Task: estimate the LDA result for titanium at the indium position in rock salt indium monoarsenide (Fm-3m) (1 of 16 replaced) (remark: doubtful).
Answer: N(E) within ~0.4 eV of EF 0.488 states/eV per atom

Task: estimate the r²SCAN result for GaRh2Y3 (P4/mmm).
Answer: ε2 at 3 eV excluding the intraband (Drude) term 10 and ε2 at 5 eV excluding the intraband (Drude) term 10

Q: What does r2SCAN+rVV10 give for C10H8N6 (P21)?
A: The energy separation between the two highest valence bands is 0.00 eV.

Q: What does r²SCAN give for Ca3USc2As6 (C2/m)?
A: The formation energy per atom is -1.38 eV atom⁻¹.

Task: estimate the r²SCAN result for Hf4Y2C3N3 (P2/c) (superlattice, 2/2 stacking).
Answer: N(E) within ~0.4 eV of EF 0.130 states/eV per atom

Q: What does r²SCAN give for HfZrTiPd4As4 (Pm)?
A: The Fermi-level DOS including spin-orbit effects is 0.10 per eV per atom.

Task: estimate the r²SCAN result for Ca4AsNSe (I4mm).
Answer: modulus of rigidity (G) 40.3 GPa, Young's modulus E 98.1 GPa, Poisson's ratio ν 0.22, ρ 3.35 g/cm³, hydrostatic bulk modulus 58.1 GPa and universal anisotropy 0.12

Q: What does r²SCAN give for AgPt4 (I4/m)?
A: The cell volume per atom is 15.6 Å^3/atom.

Q: What does r²SCAN give for Rh4Si3Sb (Pm)?
A: The plasma frequency ωp is 3.44 eV, the rms Fermi velocity ⟨v_F²⟩^(1/2) is 5.74 ×10⁵ m/s, the ρ·λ is 25.9 ×10⁻¹⁶ Ω m², the lowest Drude plasma frequency is 1.68 eV, the Drude plasma energy (maximum over directions) is 5.21 eV and the ρλ product along the best axis is 12.3 ×10⁻¹⁶ Ω m².

Task: estimate the revPBE+D3 result for topaz-OH (Al2SiO6H2) (Pnma).
Answer: formation energy per atom -2.35 eV atom⁻¹

Task: estimate the r²SCAN result for ZnAu8Ge2 (C2/m).
Answer: unscreened intraband plasma energy 5.36 eV, minimum Drude plasma frequency over polarization directions 5.25 eV, −ε′/ε″ (633 nm) 1.0, absorptance averaged over the solar spectrum in the opaque limit 25 %, daylight transmittance of a 10 nm film 24 % and bandwidth of hyperbolic dispersion 0.00 eV

Task: estimate the r²SCAN result for the a-Al2O3–largely disordered ScTa interface (remark: a learned potential made the glass; this method failed its lab check).
Answer: effective work function (EWF) 3.643 eV

Experimentally, SnF2 (P212121) has a volume of 18.11 Å³/atom (diffraction).
Task: estimate the r2SCAN+rVV10 result for tin difluoride (C2/m).
Answer: cell volume per atom 17.3 Å^3/atom

Task: estimate the r2SCAN+rVV10 result for Mo3As5 (C2/m).
Answer: ρ 7.76 g/cm³, signed distance to the hull of all other phases (positive above) 86 meV atom⁻¹, cohesive energy 4.39 eV atom⁻¹ and N(EF) 0.41 per eV per atom

Q: What does HSE give for NbPuO4 (C2/c)?
A: The calculated minimum vertical gap between the valence and conduction bands is 2.67 eV.

Q: What does r²SCAN give for GaBiCaB2O7 (Cmm2)?
A: The stiffness coefficient c11 is 291 GPa, the stiffness coefficient c12 is 106 GPa, the stiffness coefficient c13 is 96.5 GPa, the stiffness coefficient c22 is 273 GPa, the stiffness coefficient c23 is 86.5 GPa and the stiffness coefficient c33 is 245 GPa.

Q: What does r²SCAN give for In2K2As2O (C2/m)?
A: The cell volume per atom is 25.9 Å^3/atom.

Q: What does GGA-PBEsol give for V3Te4 (C2/m)?
A: The N(E) within ~0.2 eV of EF is 0.748 states/eV per atom, the DOS spin polarization near EF is 10.93 % and the maximum site-projected spin moment is 1.687 μB.

Q: What does r2SCAN+rVV10 with HSE06 band edges give for HgCdTe2 (100) [zincblende (110)] deposited on CuInSe2 (110)?
A: The valence band discontinuity ΔEv (positive if higher in HgCdTe2) is -0.02 eV and the conduction band discontinuity ΔEc (positive if higher in HgCdTe2) is -0.33 eV.

Task: estimate the r2SCAN+U result for MoPb2NaF8 (P2/m).
Answer: magnitude of the spin contribution to the molybdenum magnetic moment in the presence of SOC 1.75 μB

Task: estimate the GGA-PBEsol result for LiBiW2O8 (I-4) (remark: without LO-TO splitting).
Answer: top zone-centre optical mode 896 cm-1

Task: estimate the r2SCAN+rVV10 result for CuClF2 (P-1).
Answer: site-projected magnetic moment of Cu 0.76 μB

Task: estimate the r²SCAN result for the (001) surface plane of tetragonal molybdenum digermanide (slab: large).
Answer: DFT-r2SCAN adsorption energy of atomic nitrogen -0.32 eV, DFT-r2SCAN adsorption energy of atomic oxygen 0.58 eV and E_ads(N) − E_ads(O) (r2SCAN) -0.903 eV

Q: What does GGA-PBEsol give for Ag2AuSb4 (C2/m)?
A: The cell volume per atom is 23.5 Å^3/atom.

Task: estimate the a hydrogen-like model (on r2SCAN's band mass) result for phosphorus at the silicon position in AlCdMgSi2N5 (P21) (remark: a hydrogen-like estimate).
Answer: ionisation energy of the P donor (E_CBM − ED) from HSE06 0.06 eV and HSE06 depth of the defect's deepest level from the nearer band edge 0.06 eV

Q: What does r²SCAN give for SnGa3Au4La2 (P-4m2)?
A: The electron occupation of the 5p subshell per tin atom is 2.8 and the occupied Sn 5p band center relative to the Fermi level is -3.48 eV.

Task: estimate the r²SCAN result for RhSc3B7 (Cmcm).
Answer: Fermi-level DOS projected onto Sc 3d orbitals (per eV per Sc atom) 0.54, Fermi-level DOS projected onto Rh 4d orbitals (per eV per Rh atom) 0.48 and Fermi-level DOS projected onto B 2p orbitals (per eV per B atom) 0.10

Q: What does r2SCAN+rVV10 give for OsAuBr6 (C2/m)?
A: The energy above the ground-state hull is 18 meV atom⁻¹, the cohesive energy is 2.84 eV atom⁻¹, the ρ is 6.31 g/cm³ and the ΔEf with SOC is -0.171 eV atom⁻¹.

Q: What does r2SCAN+U shifted to the HSE06 gap give for VFeTl2F6 (I4/mmm)?
A: The RI (long-wavelength limit) is 1.81, the ε_inf is 3.28, the RI at 589 nm is 1.85, the long-wavelength Δn is 0.024, the birefringence at 589 nm is 0.037 and the E_onset (direct absorption, α = 1/μm) is 3.37 eV.

Experimentally, GaInP2 (alloy, F-43m) has a band gap of 1.9 eV (295 K).
Q: What does HSE give for GaInP2 (P-4m2) (remark: doubtful: the cell may not be fully relaxed)?
A: The calculated widest DOS gap near the Fermi level EF is 1.880 eV and the calculated ε(lowest unoccupied) − ε(highest occupied) is 1.880 eV.

In the lab, CuAlTe2 (I-42d) shows a thermal conductivity of 0.032 W/(cm K), or 3.2 W/(m K) (chalcopyrite).
Q: What does Boltzmann equation in r2SCAN give for CuAlTe2 (I-42d)?
A: The relative coherence contribution to the lattice thermal conductivity at room temperature (BTE, r2SCAN) is 1.00 %, the r2SCAN Boltzmann-transport lattice thermal conductivity anisotropy (highest/lowest direction) at room temperature is 1.01, the minimum principal component of κph(300 K) from the BTE at the r²SCAN level is 9.76 W/mK, the mean relative phonon linewidth at room temperature (BTE, r2SCAN) is 1.10 % and the κl,avg (300 K, phonon BTE, r2SCAN) is 9.85 W/mK.

Q: What does LDA give for RhFr2F5 (P4/mmm) (-2% (001) biaxial strain)?
A: The magnetic moment is 0.04 μB/atom.